NaSnP in P63mc
functional: r2SCAN
enthalpy of formation: -0.40 eV/atom

MnHfO3 in R-3, rhombohedral, double counting: following, kelvin: 600
functional: PBEsol+DMFT at 600 K
magnetic-ion PDOS normalized to the total DOS at the poorer DMFT gap edge (0 when the gap is absent or determined by a wide band): 2 %
site-averaged persistent magnetic moment μ_Mn in DMFT: 4.8 Bohr magnetons

CsCl-type cesium bromide
functional: PBE0@PBE
calculated E_g: 6.54 eV
lab value: band gap = 7.3 eV (CsCl type, mostly low-temperature values)

Ti5Hg2C3 in R-3m, rhombohedral
functional: r2SCAN
crystal density: 8.14 g/cm^3
E_hull (compound itself excluded from the hull): -19 meV/atom
cohesive energy (E_coh): 5.48 eV/atom
DOS(E_F): 0.37 per eV per atom

CrVMoO6 in C2/m, monoclinic
functional: r2SCAN
crystal density: 5.31 g/cm^3
E_hull (compound itself excluded from the hull): 14 meV/atom
cohesive energy (E_coh): 5.80 eV/atom

SnTe2S6 in P-3
functional: r2SCAN+rVV10
crystal density: 4.12 g/cm^3
E_hull (compound itself excluded from the hull): 36 meV/atom
cohesive energy (E_coh): 3.13 eV/atom

RbNa2BN2 in I4/mmm
functional: r2SCAN
mean atomic volume: 15.7 A^3/atom

NaAg2 in Fd-3m, cubic
functional: revPBE+D3(BJ)
frequency of the lowest Γ-point optical mode (negative values denote imaginary frequencies): 49.94 cm-1

ordered CuBr0.75Cl0.25 in P-43m, cubic
functional: r2SCAN+rVV10
mean atomic volume: 21.3 A^3/atom

zinc diphosphide in Pna2_1, orthorhombic
functional: r2SCAN
calculated E_g: 1.66 eV
lab value: ZnP2 (black modification (type 2)): band gap = 1.6 eV (single crystal, 2 K, from C exciton series, E parallel to c)

BiNiReO6 in P-1, triclinic
functional: r2SCAN+U
crystal density: 6.62 g/cm^3
E_hull (compound itself excluded from the hull): 61 meV/atom

RbSbSe2 in P-1, triclinic
functional: r2SCAN+rVV10
crystal density: 4.66 g/cm^3
E_hull (compound itself excluded from the hull): -23 meV/atom
cohesive energy (E_coh): 3.08 eV/atom

hcp Y in P63/mmc, at 2 GPa
functional: SCAN
mean atomic volume: 31.8 A^3/atom
lab value: Y (P63/mmc) at ambient pressure: volume = 33.18 Å³/atom (diffraction)

ordered W0.5Mo0.5Te2 in Pmma, orthorhombic
functional: r2SCAN+rVV10
remark: doubtful
hole effective mass m_h* harmonically averaged over directions: 1.359 m0

TlPbSeCl in P4/mmm, tetragonal
functional: HSE06
calculated E_g: 0.45 eV

bismuth oxyselenide in I4/mmm, tetragonal, (001) in-plane biaxial strain of +0.75%
functional: PBEsol
hole effective mass m_h* harmonically averaged over directions: 0.481 m0
E_strain: 1.146 meV/atom
mean in-plane stress (negative in compression): 1.506 GPa
lab value: unstrained Bi2O2Se (I4/mmm): hole mass = 0.3 m_e (single crystal, transverse, ARPES)

LiVO2(SO4) in Pna21
functional: r2SCAN+U
enthalpy of formation: -1.98 eV/atom

Rb3AgCl4 in Pm-3m
functional: LDA
Hill shear modulus: 10.69 GPa
modulus of elasticity (Hill average): 28.42 GPa
highest zone-center phonon frequency of the computed cell: 189.2 cm-1
Hill-averaged Poisson ratio: 0.330
polycrystalline P-wave velocity: 3.403 km s⁻¹
transverse sound velocity v_t of the polycrystalline aggregate: 1.716 km s⁻¹

LiPd2Sn in Fm-3m, cubic
functional: optB88-vdW
density of states N(E) averaged over approximately E_F ± 0.2 eV: 0.428 states/eV per atom
mean carrier speed at the Fermi energy: 8.223 10⁵ m/s

Tm2WO6 in P312
functional: PBE
enthalpy of formation: -2.99 eV/atom

Sr2AlVO6 in Fm-3m, cubic
functional: DD-r2SCANH with spin-orbit coupling
calculated E_g: 2.95 eV

CsHg2ScCl6 in C2/m, monoclinic
functional: DD-r2SCANH with spin-orbit coupling
calculated E_g: 4.34 eV

LiZrPt2 in P63/mmc
functional: r2SCAN
net magnetic moment μ: 0.00 μB/atom

Na5Li2P5O16 in Cc
functional: r2SCAN+rVV10
E_hull (compound itself excluded from the hull): 34 meV/atom